crystal, symmetry, case, experimental value, functional, result
GaAlSc5N7, "R3m, #160", "biaxial ε∥ = -1.5%, (0001) plane", -, r²SCAN, theoretical Eg^dir 1.312 eV
BaGe3O4, "P-62c, #190", -, -, DD-PBE0, theoretical Eg^dir 3.368 eV
Li3Sb, Fm-3m, +3% biaxial strain in the (001) plane, "Li3Sb (Fm-3m): smallest direct gap = 3.1 eV (film, optical)", HSE, theoretical Eg^dir 2.854 eV
C6H8N2O3, "C2/c, #15", under 3 GPa pressure, -, DFT-LDA, theoretical Eg^dir 3.006 eV
InAsF6, R-3, "(11-20) surface, 11.4 Å film", -, HISS+SOC, theoretical Eg^dir 5.324 eV
Zn2GeSiSbP3, "P1, #1", -, -, SCAN0, theoretical Eg^dir 2.335 eV
B3As2Sb, P3m1, -, -, GGA-PBEsol, theoretical Eg^dir 1.504 eV
Sb2O2S, C2/c, -, -, HSE, theoretical Eg^dir 1.770 eV
C2HgN2, "I-42d, #122", under 4 GPa pressure, -, MN12-SX, theoretical Eg^dir 6.150 eV
normal spinel Al2MgO4, -, +1.6% strain applied along the [110] axis, -, mTASK, theoretical Eg^dir 8.200 eV
RbLaS2, R-3m, -, -, M11, theoretical Eg^dir 8.259 eV
In7P3As4, "R3m, #160", -, -, HSE, theoretical Eg^dir 0.645 eV; hole eff. mass (directional harmonic avg.) 0.125 m_e